Simulation summary

Sr2MgAu7 (No. 115); r2SCAN meta-GGA; Fermi-level density of states: 0.45 per eV per atom
VCrB3 (No. 63); r2SCAN meta-GGA; mean atoms-in-molecules (AIM) basin volume for V: 8.8 Å^3; mean atoms-in-molecules (AIM) basin volume for Cr: 8.2 Å^3; mean atoms-in-molecules (AIM) basin volume for B: 8.0 Å^3
YZnAsO (No. 129), F_O defect; HSE06 hybrid DFT; ε(+1/0) − Ev: 1.79 eV; Ec − ε(+1/0): 0.00 eV
Na2Li2SnO4 (No. 12), +3% strain along the [100] axis, no transverse cell relaxation; r2SCAN meta-GGA (remark: without LO-TO splitting); top zone-centre optical mode: 601 cm-1
Ba2Mg2B2TeO10 (Cmce); r2SCAN meta-GGA; mean atomic volume: 12.3 Å³/atom
Sr2Pd5As3 (No. 72); r2SCAN meta-GGA; mean atomic volume: 20.0 Å³/atom
W2Mo2S7Se (No. 156), (0001) plane strained biaxially by +0.75%; PET-OMAD-S+D3(BJ) (machine-learned potential); minimum optical phonon frequency ω_min at the Γ point (imaginary modes negative): 22.83 cm-1
Y2Ag2TeSe3 (No. 8), conduction electrons; r²SCAN with spin–orbit coupling; maximum PF/τ at 300 K with a Seebeck coefficient of at least 100 μV/K in magnitude: 3.7 ×10¹⁰ W/(m K² s); maximum PF/τ at 600 K with a Seebeck coefficient of at least 100 μV/K in magnitude: 14 ×10¹⁰ W/(m K² s)
Ba3Zn4Sn4 (No. 71); r2SCAN meta-GGA; elastic constant C44: 29.4 GPa; elastic constant C55: 33.2 GPa; elastic constant C66: 28.3 GPa
cobalt titanium trioxide (No. 148); HSEsol (remark: without LO-TO splitting); top zone-centre optical mode: 723 cm-1 [experiment: highest zone-centre phonon = 693 cm⁻¹ (ilmenite, single crystal, 300 K, polarized Raman scattering)]
HfNbSi (No. 62); r2SCAN meta-GGA; mean ε2 over 800–2500 nm (interband only, no Drude term): 37
Ba6Sc2Al4O15 (No. 13), V_Ba defect, Wyckoff position 4g (0.03, 0.25, 0.59), chemical potential limit giving the lowest defect formation energy; r²SCAN with HSE06 band edges (remark: further charges may be stable); formation energy at the VBM for charge state 0: 3.86 eV; formation energy at the VBM for charge state -1: 4.96 eV; formation energy at the VBM for charge state -2: 6.25 eV